Calculated properties

With r²SCAN, we obtain for Y6IrIn2 [Amm2, #38] a bulk resistivity times mean free path along the axis where the product is largest of 56.3 ×10⁻¹⁶ Ω m² and a transport spin polarization P_t of 3 %.
Calculations on Sr6SnO8 [Fm-3m] with r²SCAN yield an ion-clamped dielectric constant of 3.35, an ionic dielectric constant of 8.74, an optical index n of 1.83, an optical birefringence of 0.000, a sub-gap reflectivity R of 0.086 and an electronic polarizability of 27.3 Å³ per formula unit.
With r2SCAN with HSE06 band edges, we obtain for F on the Se site (FSe) in Cs3B6H12Se4Br [P6_3mc, #186] (site 6c at 0.23 0.77 0.6, in equilibrium with the phases into which the crystal would decompose) a ΔH_f (E_F = E_VBM + E_g/2) of 2.16 eV.
With r2SCAN+rVV10, we obtain for the (0001) CdI2-type silicon disulfide surface [P-3m1, #164] (terminated by S over Si, from the bulk band edges) a surface EA of 5.0 eV.
Calculations on Ba2Ag4Zn3In [P-4m2, #115] with r²SCAN yield a bulk resistivity times mean free path along the axis where the product is largest of 30.7 ×10⁻¹⁶ Ω m².
Calculations on K2(HF)4(HF2)F [P2_1/c, #14] with r²SCAN yield a bulk modulus B of 20 GPa.
With r2SCAN+U, we obtain for Tl3CaNi2F9 [P-3m1, #164] a separation of the two highest valence bands in the VBM spin channel of 0.11 eV.
With r2SCAN+rVV10, we obtain for C12H17N3O2S [Pc, #7] an electron effective mass for density of states calculations of 3.6 m₀, a N_c at 300 K of 1.7e+20 cm^-3, a spacing of the two lowest CBs of 0.08 eV, an effective mass of holes of 11 m₀, a hole density-of-states effective mass of 12 m₀ and a valence band effective density of states N_v at 300 K of 1e+21 cm^-3.
With r²SCAN, we obtain for Co2NiSb6 [P-31m, #162] a density of states at the Fermi energy of 0.48 per eV per atom.
With HSE06 with spin–orbit coupling, we obtain for electrons in IrSe2 [Pnma] a thermoelectric power (TEP) at 600 K with doping of 1e+18 per cubic centimetre of 38 μV/K, a thermoelectric power (TEP) at 600 K with doping of 1e+19 per cubic centimetre of 38 μV/K, a thermoelectric power (TEP) at 600 K with doping of 1e+20 per cubic centimetre of 34 μV/K and a thermoelectric power (TEP) at 600 K with doping of 1e+21 per cubic centimetre of -21 μV/K.
With GGA-PBEsol, we obtain for Sn4S2SeTe [P4mm] an E_form of -0.4 eV per atom.
Calculations on GeSn3S7Se [R3m, #160] with GGA-PBEsol yield a calculated energy gap of 0.5 eV.
With r²SCAN, we obtain for gallium(II) sulfide [Pnnm, #58] an atomic volume of 23 Å3/atom. Experiment gives GaS (P63/mmc) a volume of 21.57 Å³/atom (diffraction).
With r²SCAN, we obtain for La2Ir4ZnGa3 [P-4m2, #115] a bulk resistivity times mean free path along the axis where the product is largest of 29.8 ×10⁻¹⁶ Ω m².
With PBEsol+DMFT, we obtain for Zn3CoN [P4/mmm, #123] (+2% uniaxial strain along [001], other dimensions held) a largest lasting magnetic moment of any d shell in the paramagnetic regime of 0.486 μ_B, a largest instantaneous d-shell magnetic moment of 1.456 μ_B and a m*/m_band of 1.761.
With r2SCAN+rVV10 with HSE06 band edges, we obtain for a Se vacancy (VSe) in Cs2CdSn3Se8 [P2_12_12_1, #19] (site 4a at 0.03 0.87 0.46, in the growth that favours it most) (remark: further charges may be stable) a formation energy in the +2 charge state with the Fermi level at the valence band maximum of 0.14 eV, a formation energy in the +1 charge state with the Fermi level at the valence band maximum of 0.41 eV and a formation energy in the 0 charge state with the Fermi level at the valence band maximum of 0.71 eV.
With r²SCAN, we obtain for CaLaRh2Al4 [Amm2, #38] a wavelength of the reflectance dip of 510 nm and a dip reflectivity R_dip of 44 %.
Calculations on 2H-NbS2 [P63/mmc] with r²SCAN yield an atomic volume of 20 Å3/atom.
Calculations on AgBiO2 [P2_1/m, #11] with r2SCAN+rVV10 yield a silver 4d occupation number per atom of 9.7, an occupied Ag 4d band center relative to the valence band maximum of -2.78 eV, a bismuth 6s occupation number per atom of 1.7, an occupied Bi 6s band center relative to the valence band maximum of -8.72 eV, a bismuth 6p occupation number per atom of 1.5 and an occupied Bi 6p band center relative to the valence band maximum of -3.84 eV.
Calculations on Ru2PtGa4 [I4/mmm] with r²SCAN yield a spectral width of the indefinite-permittivity range of 0.00 eV and a mean ε2 over 800–2500 nm (interband only, no Drude term) of 33.
Calculations on AgZn2Al [R-3m, #166] with r²SCAN yield an EFG tensor eigenvalue V_zz for Ag of 2.03 ×10²¹ V/m², an electric field gradient asymmetry η at the silver nucleus of 0.00, an EFG tensor eigenvalue V_zz for Zn of -3.22 ×10²¹ V/m², an electric field gradient asymmetry η at the zinc nucleus of 0.00, an absolute value of the nuclear quadrupole coupling constant of zinc of 9.49 MHz and a highest zero-field quadrupole resonance frequency of the Zn nuclei of 2.85 MHz.
With HSE, we obtain for TaSi2 [Cmcm] an E_form of -0.3 eV per atom. When TaSi2 (P6222) is measured, the formation enthalpy is -117 kJ/mol, or -0.404 eV/atom (298 K).
Calculations on the (110) surface of NaCu(SO4)F [C2/c] (ending in O over Na) with r²SCAN yield an atom-projected moment m of the Cu atoms closest to the surface of 0.71 μ_B.
With GGA-PBEsol, we obtain for TaPd2Al [P4/mmm, #123] (-1% biaxial strain in the (001) plane) (remark: without LO-TO splitting) a highest optical phonon frequency at Γ of 308 cm⁻¹.